With r2SCAN, we obtain for Ta5Mo4Fe in R-3m a shear elastic modulus of 96 GPa and an elastic modulus of 254 GPa. Calculations on amorphous Hf65Al35 oxide with r2SCAN+rVV10 (remark: a learned potential made the glass) yield an electronic dielectric constant of 3.90 and an ε_s of 16.5. Calculations on KMgPO4 in P21 with r2SCAN yield an ε_∞ (r2SCAN) of 2.29. With r2SCAN+U+rVV10, we obtain for MnFeBr4 in C2/m an electron effective mass along the b axis of 0.81 m0 and an electron effective mass along [100] of 7.7 m0. Calculations on Zn3Ag in Cmmm with PET-OMat-S (machine-learned potential) yield a V/N of 15.7 Å³ per atom. Calculations on CuTlGeS4 in I-4 with PBEsol yield an enthalpy of formation of -0.30 eV atom⁻¹. With SevenNet-l3i5 (machine-learned potential), we obtain for LuSbO4 in P2/c a Voigt–Reuss–Hill shear modulus of 64.73 GPa, a VRH-averaged elastic modulus E of 167.5 GPa, a polycrystalline Poisson's ratio ν (Hill average) of 0.293, an aggregate compressional wave velocity V_P of 5.314 km s⁻¹, a polycrystalline shear wave velocity of 2.873 km s⁻¹ and an elastic-constant Debye temperature T_D of 408.9 K. Calculations on Mg3SeS2 in P-3m1 with time-dependent r2SCAN yield an energy of the dominant peak in the electron energy-loss spectrum from time-dependent DFT of 17.8 eV. With r2SCAN, we obtain for FeNi3Zn2 in P4/mmm a V/N of 11.5 Å³ per atom. With r2SCAN+rVV10, we obtain for Sn(100) deposited on HfSe3(101), coincidence cell 3 a shortest nearest-neighbor distance across the interface of 2.65 Å and an interfacial dipole energy of -1.35 eV. With r2SCAN, we obtain for Ba2Mg2Ga in C2/c an average Bader volume of Ba of 34.8 Å3, an average Bader volume of Mg of 24.4 Å3 and an average Bader volume of Ga of 53.3 Å3. With r2SCAN, we obtain for Sc6Pb5 in Ibam an electron occupation of the 3d subshell per scandium atom of 1.8, a centre of gravity of the occupied Sc 3d states with respect to the Fermi energy of -1.38 eV, an electron occupation of the 6s subshell per lead atom of 1.6, a centre of gravity of the occupied Pb 6s states with respect to the Fermi energy of -8.81 eV, an electron occupation of the 6p subshell per lead atom of 3.2 and a centre of gravity of the occupied Pb 6p states with respect to the Fermi energy of -2.14 eV. With r2SCAN, we obtain for Sr3Zn9Ga2 in Immm a bare conduction-electron plasma energy E_p of 4.42 eV, a minimum Drude plasma frequency over polarization directions of 3.93 eV, an energy of the lowest plasmon mode of 11.77 eV, a plasmonic quality factor −ε_1/ε_2 at 633 nm of 0.51, an absorptance averaged over the solar spectrum in the opaque limit of 30 % and a daylight transmission at 10 nm thickness of 21 %. Calculations on ScAs3Se6 in R3m with PET-OMat-S+D3(BJ) (machine-learned potential) yield an elastic stiffness constant C44 of 19.76 GPa and a polycrystalline Poisson's ratio ν (Hill average) of 0.241. With r2SCAN + SOC, we obtain for holes in Co3InSnS2 in R-3m (remark: The undoped crystal's own electrons and holes change the coefficient by 10 μV/K or more up to 10¹⁹ per cm³ at 300 K, up to 10²⁰ at 600 K and up to 10²¹ at 900 K, and the second set's often at heavier doping and lower temperature too. Those values hang on the gap, and on giving electrons and holes the same relaxation time. r2SCAN usually makes a gap too narrow. HSE06 gives these bands a gap of 0.62 eV) a (PF/τ)_max (300 K) of 13 ×10¹⁰ W/(m K² s), a (PF/τ)_max (600 K) of 31 ×10¹⁰ W/(m K² s) and a (PF/τ)_max (900 K) of 35 ×10¹⁰ W/(m K² s). With r2SCAN, we obtain for magnesium boron nitride in P6_3/m (under 6 GPa) a V/N of 9.7 Å³ per atom. As measured, Mg3BN3 (P63/mmc) at ambient pressure has a volume of 12.46 Å³/atom (diffraction). With r2SCAN, we obtain for Ni5ZnTe in P4/mmm a bulk modulus of 161 GPa. With PBEsol, we obtain for a vanadium dopant on a Mo site (next to 4 Mo and 4 Nb) in Nb7Mo5 in Cmmm (1-in-10 replacement) a density of states within about 0.4 eV of the Fermi energy of 0.897 states/eV per atom. Calculations on Sm2TmIn3Se6 in C2/m with r2SCAN+rVV10 shifted to the HSE06 gap yield a RI at 589 nm (along a) of 3.30, a refractive index n_b at 589 nm of 3.30 and a n(589 nm, E ⊥ ab) of 3.69. Calculations on TiV4W5 in P4/mmm with r2SCAN yield a DOS(E_F) (with SOC) of 1.00 per eV per atom and a SOC-corrected cohesive energy of 6.14 eV atom⁻¹. With PBEsol, we obtain for FeCo2Pd in P4/mmm (keeping the FeCo2Ni lattice) an average distance from each atom to its closest neighbor of 2.458 Å and a mean Pd-site bond distance (CN = 12) of 2.464 Å. With r2SCAN+U+rVV10, we obtain for CsTlFe2Cl6 in C2/c an average Bader volume of Cs of 38.7 Å3, an average Bader volume of Tl of 31.5 Å3, an average Bader volume of Fe of 13.7 Å3 and an average Bader volume of Cl of 33.4 Å3. With r2SCAN, we obtain for Ag5SiS4 in Pmmn a nearest-neighbour bond length d(Si–S) of 2.13 Å and a nearest-neighbour bond length d(Ag–S) of 2.54 Å. With r2SCAN, we obtain for M-fergusonite samarium niobate (temp. 600 K) a median mean free path (MFP) of heat-conducting phonons of 5.4 nm, a median v_g of heat-carrying phonons of 2.9 km s⁻¹ and a median phonon lifetime (heat-carrying modes) of 1.8 ps. Calculations on CuZn(SO4)2 in P21/c (at 600 K) with r2SCAN yield a κ_L along a of 1.5 W/m-K, a κ_lat (b axis) of 1.8 W/m-K and a lattice thermal conductivity κ_l in the c direction of 1.7 W/m-K. With r2SCAN, we obtain for Ba2AuIn3 in Cm (remark: metallic, and in good metals electrons carry most of the heat) an electronic thermal conductivity κ_e at 300 K estimated using the Wiedemann-Franz law of 5.9 W/m-K, a B/G of 2.14, a speed of sound (longitudinal) of 2.86 km s⁻¹, a sound velocity v_T (shear mode) of 1.54 km s⁻¹, a mean acoustic wave velocity of 1.71 km s⁻¹, a T_D of 162 K and an amorphous limit of the lattice thermal conductivity of 0.33 W/m-K. With r2SCAN, we obtain for inverse Heusler Mn2RuSn in F-43m (-1% biaxial strain in the (111) plane) a theoretical VBM–CBM gap of 0.00 eV. Calculations on CsLuMo2O8 in P-3m1 with r2SCAN yield a hull distance of 8 meV atom⁻¹, a cohesive energy of the solid of 5.87 eV atom⁻¹ and a D_calc of 4.17 g/cm³. With r2SCAN+rVV10 shifted to the HSE06 gap, we obtain for C18H26MgN8O10S2 in P-1 a n at 589 nm along the indicatrix axis 46° from the crystallographic c axis of 1.53, a refractive index n at 43° from [010] (λ = 589 nm) of 1.83 and a n at 589 nm along the indicatrix axis 50° from the crystallographic c axis of 1.88. Calculations on Sc2O2Se in P-3m1 (-2% strain applied along the [0001] axis) with r2SCAN yield a lowest q = 0 optical phonon frequency ν_opt (minus sign if imaginary) of 159.1 cm^-1. Calculations on TbCd3 in P63/mmc with r2SCAN yield an electron-phonon interaction constant λ_el-ph of 0.42, a share of the total EPC constant due to the three lowest-frequency phonon branches of 31 %, a superconducting T_c without 4f moments of 0.20 K, a superconducting transition temperature from an anisotropic calculation without 4f moments of 0.21 K, a superconducting transition temperature from the McMillan equation without 4f moments of 0.24 K and a T_c (Allen-Dynes, no 4f moments) of 0.24 K. With PBEsol, we obtain for HfWO5 in Amm2 a lowest q = 0 optical phonon frequency ν_opt (minus sign if imaginary) of -175.2 cm^-1.